Calculated properties

CsBaMoF6 [F-43m] by r2SCAN+U → calculated band gap 4.33 eV
Rb2NiP2 [Pmma] by HSE06 → calculated band gap 1.72 eV
RbKO [R-3m] by HSE06 → calculated band gap 2.87 eV
MgCdGeSe4 [Pnma] by r²SCAN → calculated band gap 1.34 eV
gallium monoxide [R3m] by PBE → calculated band gap 0.00 eV
CsK3Br4 [Pm-3m] by LAK → calculated band gap 4.59 eV
osmium [P6_3/mmc] by r²SCAN → calculated band gap 0.00 eV [observed: band gap = 0 eV (a metal, no gap)]
trichloroisocyanuric acid [R32] by HSE06 → calculated band gap 4.92 eV
zinc-blende aluminum antimonide by GW (G₀W₀@PBE) → calculated band gap 1.65 eV [observed: band gap = 1.6 eV (zincblende, 0 K)]
cubic trivanadium silicide, (001) biaxial strain, ε = +3% by PBEsol → calculated band gap 0.00 eV [observed: unstrained V3Si (Pm-3n): band gap = 0 eV (a metal, no gap)]
cubic potassium calcium fluoride by LDA → calculated band gap 6.04 eV [observed: KCaF3 (Pnma): band gap = 10.86 eV]
thallium monoselenide [I4/mcm] by PW91 → calculated band gap 0.00 eV [observed: TlSe (tetragonal, I4/mcm): band gap = 0.73 eV (single crystal, indirect, optical absorption)]
TiSn3S4Se4 [Cm], +3% strain along the [100] axis, no transverse cell relaxation by SCAN → calculated band gap 0.33 eV
lanthanum oxyfluoride [R-3m], in the YOF lattice by HSE06@PBE → calculated band gap 6.41 eV
SrNdON [P4/mmm] by HSE06 (remark: 4f levels left out) → calculated band gap 1.08 eV
PdPtGa4 [P4/mmm] by r²SCAN → calculated band gap 0.00 eV